Simulation summary

Formula  Space group  System  Method  Remark  Average linear thermal expansion coefficient at 300 K [ppm/°C]  Thermodynamic Grüneisen parameter γ_th at 300 K  Molar heat capacity at constant pressure and 300 K [J/(mol K)]  Entropy at 298.15 K [J/(mol K)]  observed
B2 YAg  -  -  PET-OMAD-S (machine-learned potential)  -  16.43  1.889  50.24  91.60  -
CsCl-type RhAl  -  -  DFT (PBEsol)  -  8.610  1.946  45.44  50.18  -
InP  -  -  DFT (PBEsol)  -  4.327  0.587  45.30  64.62  linear thermal expansion coefficient 4.6 10⁻⁶/K (sphalerite, 300 K), Grüneisen parameter 0.6 (high-temperature value, thermal expansion), heat capacity 45.4 J/(mol K) (298.15 K, evaluated compilation), standard entropy 14.28 cal/(mol K) (298 K)
TaTi3C4  No. 221  -  PET-OMAD-S (machine-learned potential)  -  6.964  1.890  141.84  115.84  -
calcite-type ZnCO3  -  -  DFT (PBEsol)  -  10.82  1.454  80.05  80.85  linear thermal expansion coefficient 23.51 10⁻⁶/K (calcite type, along c, 298 K), heat capacity 79.71 J/(mol K) (smithsonite, 298 K), standard entropy 82.4 J/(mol K) (298.15 K)
CsCl-type RuAl  -  -  PET-OMAD-S (machine-learned potential)  -  8.242  1.806  44.98  51.48  -
B2 YIr  No. 221  -  DFT (PBEsol)  -  8.176  1.697  49.28  79.18  -
B2 ScZn  -  -  PET-OMAD-S (machine-learned potential)  -  13.36  1.366  48.30  70.82  -
Pd  -  at 4 GPa  PET-OMAD-S (machine-learned potential)  -  9.719  2.312  24.19  34.35  Pd (Fm-3m) at ambient pressure: linear thermal expansion coefficient 11.2 10⁻⁶/K, Grüneisen parameter 2.26, heat capacity 26 J/(mol K) (298.15 K, evaluated compilation), standard entropy 8.9 cal/(mol K) (298 K)
Pt3Au  No. 221  -  PET-OMAD-S (machine-learned potential)  -  8.649  2.379  98.72  165.32  -
Zn3CdTe4  No. 215  -  PET-OMAD-S (machine-learned potential)  -  8.220  0.853  194.16  338.64  -
ScNi2Si2  Fmmm  -  DFT (PBEsol)  -  10.04  1.691  112.45  121.50  -
CsCl-type HfRu  -  -  PET-OMAD-S (machine-learned potential)  -  6.723  1.656  47.98  68.00  -
Al3BN4  No. 215  -  DFT (PBE)  -  3.757  0.979  116.48  72.848  -
B2 BePd  No. 221  -  DFT-LDA  -  10.35  1.944  43.40  47.30  -
NaCl-type SrS  -  -  DFT (PBE)  -  14.59  1.500  48.40  69.76  linear thermal expansion coefficient 14 10⁻⁶/K (rock salt, 298 K), heat capacity 48.7 J/(mol K) (298.15 K, evaluated compilation), standard entropy 68.2 J/(mol K) (cubic, 298 K)
rock-salt KH  -  -  DFT (PBE)  doubtful  37.29  1.164  39.52  51.04  linear thermal expansion coefficient 36 10⁻⁶/K (295 K, quoted from Handbook of Physical Quantities), heat capacity 37.91 J/(mol K)
LiAg  R-3m  -  DFT (PBEsol)  -  31.94  1.921  47.34  67.70  -
NaMgSb  P4/nmm  -  PET-OMAD-S (machine-learned potential)  -  28.09  1.558  74.28  115.14  -
rock-salt BaTe  Fm-3m  -  DFT (PBEsol)  -  14.75  1.454  50.18  100.08  standard entropy 99.6 J/(mol K) (298 K)
B2 AuLu  -  -  DFT (PBEsol)  -  12.73  2.085  51.16  105.60  -
rock-salt ScSb  -  at 1.5 GPa  DFT (PBEsol)  -  10.02  1.426  48.12  69.90  -
Nb  -  -  PET-OMAD-S (machine-learned potential)  -  8.308  1.617  24.30  37.38  linear thermal expansion coefficient 7.2 10⁻⁶/K, Grüneisen parameter 1.6 (bcc, 293 K), heat capacity 25.4 J/(mol K) (273 to 373 K, mean over range), standard entropy 36.4 J/(mol K) (bcc, 298.15 K)
alpha-Mg  -  -  PET-OMAD-S (machine-learned potential)  -  25.65  1.569  24.34  31.44  linear thermal expansion coefficient 26 10⁻⁶/K (hcp, 273 to 373 K), Grüneisen parameter 1.46 (at normal volume (V/V0 = 1)), heat capacity 24.62 J/(mol K) (hcp, 293 K), standard entropy 32.68 J/(mol K) (hcp (A3), 298 K)
Al2AsP  P-4m2  -  DFT (PBEsol)  -  3.396  0.494  85.68  97.72  -
GaP  -  -  DFT (PBEsol)  -  4.879  0.691  43.74  52.56  linear thermal expansion coefficient 5.3 10⁻⁶/K (zincblende, 300 K), Grüneisen parameter 0.76 (high-temperature value, thermal expansion), heat capacity 44.2 J/(mol K) (300 K), standard entropy 50.5 J/(mol K) (298.15 K, adiabatic calorimetry)
MgAuSb  F-43m  -  PET-OMAD-S (machine-learned potential)  -  18.50  2.200  74.55  120.30  -
rock-salt CaTe  No. 225  -  PET-OMAD-S (machine-learned potential)  -  13.78  1.314  49.00  80.82  standard entropy 77 J/(mol K) (cubic)
NbW3  No. 225  -  DFT (PBEsol)  -  4.468  1.585  95.44  125.00  -
Hf3NbB8  No. 191  -  PET-OMAD-S (machine-learned potential)  -  6.797  1.612  201.6  175.7  -
rock-salt LiBr  Fm-3m  -  DFT-LDA  -  38.67  1.875  49.84  69.34  linear thermal expansion coefficient 49.8 10⁻⁶/K (293 K), Grüneisen parameter 1.82 (rock salt, 295 K), heat capacity 48.94 J/(mol K) (298.15 K), standard entropy 74.3 J/(mol K) (298 K)
CsCl-type TiFe  -  -  DFT (PBEsol)  -  7.356  1.533  45.50  48.28  heat capacity 46.75 J/(mol K) (298 K), standard entropy 52.7 J/(mol K) (cubic, 298 K)